crystal, space group, case, theory, remark, result, experimental value
blue vitriol (CuSO4·5H2O), -, -, optB88-vdW, -, energy of formation -1.08 eV per atom, "formation enthalpy -2279.6 kJ/mol for CuSO4(H2O)5 (chalcanthite, 298.15 K)"
Hf-Fe-Co compound HfFeCo, Imma, -, r2SCAN+SOC, -, "orbital moments (spins along c, Fe) 0.057 μB; orbital moments (spins along c, Co) 0.101 μB; orbital moments (spins along b, Fe) 0.048 μB; orbital moments (spins along b, Co) 0.095 μB", -
Pd5Ge, C2/m, -, r2SCAN, -, volume 14.9 Å³ per atom, -
cesium bismuth bromide (CsBi2Br7), P-1, -, r2SCAN+rVV10, -, elastic constant (C45) 0.3 GPa; elastic constant (C46) -0.7 GPa; elastic constant (C56) 1.0 GPa, -
KPS4Sr, Pnma, -, r2SCAN+rVV10, -, calculated least direct gap 3.00 eV, "band gap 3.92 eV (orthorhombic, TlEuPS4 type, powder, 300 K, UV-vis diffuse reflectance)"
praseodymium aluminum hydride (PrAlH6), R-3m, -, HSE06, 4f levels left out, calculated band gap 2.98 eV, -
Ba-Sc-Bi compound Ba3Sc2Bi4, C2/m, -, r2SCAN+rVV10, -, elastic constant (C46) 4.1 GPa, -
zirconium niobium palladium antimonide (ZrNbPd12Sb2), I4/mmm, uniaxially strained by +1.6% along [100], PBEsol, -, volume 15.7 Å³ per atom, -
Ti-Pd-Zn compound Ti5PdZn2, I4/mmm, -, r2SCAN, -, nearest neighbours (Ti–Pd) 2.75 Å; nearest neighbours (Ti–Ti) 2.75 Å; nearest neighbours (Zn–Zn) 2.75 Å, -
Ca-Sc-Ta-Pt compound CaScTaPt2, I-4m2, -, WC, -, energy of formation -0.71 eV per atom, -
Ni2InAl, P4/mmm, -, r2SCAN, -, elastic constant (C11) 203 GPa; elastic constant (C12) 131 GPa; elastic constant (C13) 125 GPa; elastic constant (C33) 202 GPa; elastic constant (C44) 85.9 GPa; elastic constant (C66) 90.1 GPa, -
10H-ZnS, P63mc, at 600 K, r2SCAN, -, lattice thermal conductivity (a) 12 W/(m K); lattice thermal conductivity (b) 12 W/(m K); lattice thermal conductivity (c) 10 W/(m K), -
Mg-Ir-Au compound Mg2IrAu, P4/mmm, -, r2SCAN, -, permittivity at 633 nm (ε1) -5.3; permittivity at 633 nm (ε2) 17, -
C3MoSiV, P3m1, -, r2SCAN, -, energy of formation 0.10 eV per atom, -
chalcopyrite In0.5Ga0.5As, -, "tin at the indium position, under the most favorable growth conditions for the defect", r2SCAN+rVV10 with HSE06 band edges, further charges may be stable, formation energy with Fermi level in mid gap -0.01 eV, -
Ga2GeS, I-42d, -, PBEsol, doubtful, mean electronic relative permittivity 13.55; lattice thermal conductivity along the c axis at 300 K 9.453 W/(m K); long-wavelength refractive index (mean over directions) 3.681, -